Calculated properties

FeB4 (Pnnm) by DFT-r2SCAN => directionally averaged linear coefficient of thermal expansion (CTE) at 300 K 5.647 ×10⁻⁶ K⁻¹, heat-capacity-weighted average of the mode Grüneisen parameters at 300 K 1.375, heat capacity C_p at 300 K 73.90 J/(mol K), S_298.15 47.140 J/(mol K)
CuAuIn₄ intermetallic (P4/mmm) by PET-OMAD-S (machine-learned potential) => directionally averaged linear coefficient of thermal expansion (CTE) at 300 K 20.50 ×10⁻⁶ K⁻¹, heat-capacity-weighted average of the mode Grüneisen parameters at 300 K 2.182, heat capacity C_p at 300 K 152.10 J/(mol K), S_298.15 269.34 J/(mol K)
antifluorite Mg2Ge (Fm-3m) by DFT-PBEsol => directionally averaged linear coefficient of thermal expansion (CTE) at 300 K 15.35 ×10⁻⁶ K⁻¹, heat-capacity-weighted average of the mode Grüneisen parameters at 300 K 1.371, heat capacity C_p at 300 K 70.65 J/(mol K), S_298.15 89.04 J/(mol K) [measured: linear thermal expansion coefficient = 15 10⁻⁶/K (300 K), Grüneisen parameter = 1.46 (polycrystal, 295 K, macroscopic value from thermal expansion and calorimetry), heat capacity = 69.62 J/(mol K) (300 K), standard entropy = 20.67 cal/(mol K) (298 K)]
alpha-AlF₃ by DFT-PBEsol => directionally averaged linear coefficient of thermal expansion (CTE) at 300 K 20.15 ×10⁻⁶ K⁻¹, linear thermal expansivity normal to the c-axis at 300 K 28.93 ×10⁻⁶ K⁻¹, α_c at 300 K 2.599 ×10⁻⁶ K⁻¹, heat-capacity-weighted average of the mode Grüneisen parameters at 300 K 0.704, heat capacity C_p at 300 K 75.88 J/(mol K), S_298.15 68.60 J/(mol K) [measured: heat capacity = 75.1 J/(mol K) (298 K), standard entropy = 66.4 J/(mol K) (hexagonal, 298 K)]
YPtSb (yttrium platinum antimonide) (F4̄3m) by DFT-PBEsol => directionally averaged linear coefficient of thermal expansion (CTE) at 300 K 9.501 ×10⁻⁶ K⁻¹, heat-capacity-weighted average of the mode Grüneisen parameters at 300 K 1.832, heat capacity C_p at 300 K 73.20 J/(mol K), S_298.15 115.32 J/(mol K)
Ru4Al3Ge (Im-3m) by PET-OMAD-S (machine-learned potential) => directionally averaged linear coefficient of thermal expansion (CTE) at 300 K 9.192 ×10⁻⁶ K⁻¹, heat-capacity-weighted average of the mode Grüneisen parameters at 300 K 2.047, heat capacity C_p at 300 K 182.72 J/(mol K), S_298.15 211.36 J/(mol K)
RhMg intermetallic (R3̄m) by DFT-PBEsol => directionally averaged linear coefficient of thermal expansion (CTE) at 300 K 11.95 ×10⁻⁶ K⁻¹, heat-capacity-weighted average of the mode Grüneisen parameters at 300 K 1.768, heat capacity C_p at 300 K 47.18 J/(mol K), S_298.15 60.26 J/(mol K)
ScPtBi (F-43m) by DFT-PBEsol => directionally averaged linear coefficient of thermal expansion (CTE) at 300 K 9.414 ×10⁻⁶ K⁻¹, heat-capacity-weighted average of the mode Grüneisen parameters at 300 K 1.755, heat capacity C_p at 300 K 72.75 J/(mol K), S_298.15 114.81 J/(mol K)
antiperovskite Sr₃NBi by DFT-PBEsol => directionally averaged linear coefficient of thermal expansion (CTE) at 300 K 13.56 ×10⁻⁶ K⁻¹, heat-capacity-weighted average of the mode Grüneisen parameters at 300 K 1.376, heat capacity C_p at 300 K 120.20 J/(mol K), S_298.15 201.85 J/(mol K)
VMo₂N₃ (vanadium molybdenum nitride) (R32) by PET-OMAD-S (machine-learned potential) => directionally averaged linear coefficient of thermal expansion (CTE) at 300 K 6.233 ×10⁻⁶ K⁻¹, heat-capacity-weighted average of the mode Grüneisen parameters at 300 K 1.822, heat capacity C_p at 300 K 115.02 J/(mol K), S_298.15 96.48 J/(mol K)
VCr₃ intermetallic (Fm3̄m) by DFT-r2SCAN => directionally averaged linear coefficient of thermal expansion (CTE) at 300 K 6.180 ×10⁻⁶ K⁻¹, heat-capacity-weighted average of the mode Grüneisen parameters at 300 K 1.552, heat capacity C_p at 300 K 89.20 J/(mol K), S_298.15 86.72 J/(mol K)
Cu (Fm-3m) by PET-OMAD-S (machine-learned potential) => directionally averaged linear coefficient of thermal expansion (CTE) at 300 K 15.72 ×10⁻⁶ K⁻¹, heat-capacity-weighted average of the mode Grüneisen parameters at 300 K 2.081, heat capacity C_p at 300 K 24.19 J/(mol K), S_298.15 31.84 J/(mol K) [measured: linear thermal expansion coefficient = 17 10⁻⁶/K (mean value), Grüneisen parameter = 1.99 (ambient conditions), heat capacity = 24.5 J/(mol K) (300 K), standard entropy = 33.1 J/(mol K) (fcc, 298 K)]